When intermetallic Zr4FeGa (space group P4/mcc, No. 124) is calculated with r²SCAN, the average volume per atom is 19.8 Å³/atom.
When MgRu5Si4 (space group P4/mmm) is calculated with r²SCAN, the average volume per atom is 12.8 Å³/atom.
When In4Sb3P (space group Cm, No. 8) (+2% axial strain in the [001] direction) is calculated with HISS, the average volume per atom is 32.2 Å³/atom.
When In5Ga2Sb3As4 (space group R3m, No. 160) is calculated with GGA-PBEsol, the average volume per atom is 29.3 Å³/atom.
When lanthanum oxide (LaO2) (space group Fm-3m, No. 225) is calculated with optB88-vdW, the average volume per atom is 16.0 Å³/atom.
We ran GGA-PBEsol on strontium iridium rhodium oxide (SrIrRhO6) (space group P312, No. 149) and found that its average volume per atom is 13.7 Å³/atom.
When intermetallic MnIr3 (space group Pm-3m, No. 221) is calculated with MACE-MPA-0 (machine-learned potential), the average volume per atom is 14.1 Å³/atom.
When intermetallic Ni4Ag (space group C2/m, No. 12) is calculated with GGA-PBEsol, the average volume per atom is 11.7 Å³/atom.
When intermetallic Pd2AuZn3 (space group P4/mmm, No. 123) (+0.5% equibiaxial strain in (001)) is calculated with GGA-PBEsol, the average volume per atom is 14.3 Å³/atom.
When Al2B3As3Sb2 (space group Imm2, No. 44) (+2% axial strain in the [010] direction) is calculated with PET-OMat-S (machine-learned potential), the average volume per atom is 19.7 Å³/atom.
We ran rVV10 on C8H6N2O2Te4 (space group P-1) (+2% biaxial strain in the (010) plane) and found that its average volume per atom is 15.0 Å³/atom.
We ran r²SCAN on zirconium titanium hydride (ZrTi2H4) (space group Fd-3m, No. 227) and found that its average volume per atom is 9.6 Å³/atom.
We ran r2SCAN+rVV10 on LiGeN (space group P63mc) and found that its average volume per atom is 11.9 Å³/atom.
We ran PET-MAD-S 1.6 (machine-learned potential) on Cd3HgSTe3 (space group P3m1) (-0.5% uniaxial strain along [11-20]) and found that its average volume per atom is 32.6 Å³/atom.
We ran PET-MAD-S 1.6 (machine-learned potential) on Ag4SnSiS6 (space group Cm, No. 8) and found that its average volume per atom is 22.8 Å³/atom.
We ran r2SCAN+rVV10 on Sr3GeH2 (space group Cmcm) and found that its average volume per atom is 25.1 Å³/atom.
We ran r²SCAN on Ni8Cu3Ga4Sn2Ge2 (space group P1, No. 1) and found that its average volume per atom is 13.8 Å³/atom.
We ran PET-MAD-S 1.6 (machine-learned potential) on wurtzite AlAs (space group P63mc) (+2% uniaxial strain along [0001]) and found that its average volume per atom is 23.2 Å³/atom. Experimentally, unstrained AlAs (F-43m) has a volume of 22.67 Å³/atom (diffraction).
When lithium nickel oxide (Li2NiO2) (space group P-3m1, No. 164) is calculated with HSE, the average volume per atom is 8.3 Å³/atom. As measured, Li2NiO2 (Immm) has a volume of 9.39 Å³/atom (diffraction).
We ran r2SCAN+rVV10 on indium sesquitelluride (space group Cm, No. 8) and found that its average volume per atom is 32.7 Å³/atom. Experiment gives In2Te3 (F-43m) a volume of 35.18 Å³/atom (diffraction).
When Mg3Pd4Bi (space group R-3m) is calculated with r²SCAN, the average volume per atom is 17.0 Å³/atom.
When Sb4TeSe3Cl4 (space group P3m1, No. 156) is calculated with r2SCAN+D3(BJ), the average volume per atom is 29.4 Å³/atom.
We ran r2SCAN+rVV10 on FrAgCl2 (space group Cmcm) and found that its average volume per atom is 29.9 Å³/atom.
When Sr6N3Cl2F (space group P-3m1, No. 164) is calculated with r²SCAN, the average volume per atom is 21.6 Å³/atom.